1. AlBrI2 (P-1): LDA cell volume per atom 36.4 Å3/atom
2. Cu2Nb8O21 (C2/m): HSE06 cell volume per atom 10.9 Å3/atom; vs experiment: volume = 10.94 Å³/atom (223 K, diffraction)